Simulation summary

rhombohedral BN
functional: MN12-SX
calculated smallest direct gap: 6.303 eV
expt.: BN (hexagonal (layered), P63/mmc): smallest direct gap = 6.42 eV (film, 300 K, photocurrent excitation spectroscopy)

CaO12P3TiV [Cc, monoclinic]
functional: r2SCAN+U shifted to the HSE06 gap
calculated onset above band gap: 0.07 eV
onset of direct absorption at 10 per μm: 2.92 eV
direct absorption at 589 nm: 0.00 per μm
efficiency of an ideal solar cell 0.5 μm thick by direct absorption: 7.5 %

CrMo (110) [Pm-3m, cubic], 10.5 Å thick layer
functional: HSE
calculated band gap: 0.00 eV

CuO8W2Y [P-1, triclinic]
functional: r2SCAN shifted to the HSE06 gap
refractive index at 589 nm (at 8° from c): 2.13
refractive index at 589 nm (nearly perpendicular to the bc plane): 2.41
refractive index at 589 nm (at 28° from b): 2.56

P2SbY4 [Cmcm, orthorhombic]
functional: r2SCAN+rVV10
bulk modulus: 78 GPa

CsCrSnSe4 [Pm]
functional: HSE
calculated band gap: 1.10 eV

Ba6P2I3Br [C2/m]
functional: r2SCAN+rVV10
plasma frequency: 2.85 eV
rms Fermi velocity: 5.48 ×10⁵ m/s
resistivity times mean free path: 34.2 ×10⁻¹⁶ Ω m²
lowest plasma frequency: 2.60 eV
highest plasma frequency: 3.00 eV
resistivity times mean free path along best axis: 31.3 ×10⁻¹⁶ Ω m²

H4HgO6Te [Pna2_1, orthorhombic]
functional: r2SCAN+rVV10
elastic constant (C11): 79.3 GPa
elastic constant (C12): 32.4 GPa
elastic constant (C13): 26.0 GPa
elastic constant (C22): 125 GPa
elastic constant (C23): 43.0 GPa
elastic constant (C33): 64.4 GPa

α-MgNa2Pb, hole carriers
functional: HSE06 + spin-orbit coupling
Seebeck coefficient at 900 K (doping 1e+18 per cm³): -24 μV/K
Seebeck coefficient at 900 K (doping 1e+19 per cm³): -21 μV/K
Seebeck coefficient at 900 K (doping 1e+21 per cm³): 55 μV/K

half-Heusler PtSbTm, evaluated at temperature T = 600 K
functional: r²SCAN
median free path (heat carriers): 15 nm
median speed (heat carriers): 1.8 km/s
median lifetime (heat carriers): 7.6 ps

Rb2STe3Y2 [P3m1, trigonal]
functional: r2SCAN+rVV10
electron mass (in the ab plane): 0.47 m_e
electron mass (along c): 0.80 m_e

Te3Tl5 [I4/mcm, tetragonal]
functional: r2SCAN+rVV10
volume: 31.7 Å³ per atom
expt.: volume = 31.37 Å³/atom (diffraction)

AuSrZn3 [I4mm, tetragonal]
functional: r2SCAN+SOC
calculated band gap: 0.00 eV

TiIr3(111) [Pm-3m] on top of PtCoO2(0001) [R-3m]
functional: r2SCAN+rVV10
work of separation: 6.39 J/m²
shortest distance across: 2.71 Å
contact potential: -0.32 eV

Ga3Zn3Zr2 [Pmmm, orthorhombic], Ge(Ga) (next to 2 Ga, 6 Zn and 4 Zr), sublattice concentration 1/12
functional: r²SCAN
lattice constant a: 3.996 Å
lattice constant b: 4.028 Å
lattice constant c: 8.161 Å
mean distance from the doped site to its 12 nearest neighbours: 2.870 Å
change in volume per atom: -0.038 %

PtInGa [Pnma]
functional: r²SCAN
field gradient Vzz (In): -2.81 ×10²¹ V/m²
field gradient's asymmetry (In): 0.18
quadrupole coupling size (In): 52.5 MHz
highest NQR line (In): 8.73 MHz
field gradient Vzz (Ga): 2.24 ×10²¹ V/m²
field gradient's asymmetry (Ga): 0.03